Simulation summary

With HSE06+D3, we obtain for La10OSe14 [#142] a computed band gap of 2.20 eV.
Calculations on SrCo2GeO6 [#12] with r2SCAN+U yield a computed band gap of 3.37 eV.
Calculations on Mn5O8 [#12] with HSE06 hybrid DFT yield a computed band gap of 2.34 eV.
With HSE06 hybrid DFT, we obtain for Cs6MgBr8 [#225] a computed band gap of 4.88 eV.
With HSE06 hybrid DFT, we obtain for LaZr9O20 [#1] a computed band gap of 2.27 eV.
With HISS+SOC, we obtain for BaCu2Se2 [P-3m1] (on the lattice of SrCu2Se2) a computed band gap of 2.15 eV. Measurements on BaCu2Se2 (Pnma) find an optical gap of 1.8 eV (roughly, at room temperature, by optical transmission and diffuse reflectance, on a polycrystal).
Calculations on Ni2Rh2Zn3 [C2/m] with r2SCAN meta-GGA yield a computed band gap of 0.00 eV.
Calculations on MgCd3SeTe3 [#160] with HSE06 hybrid DFT yield a computed band gap of 1.64 eV.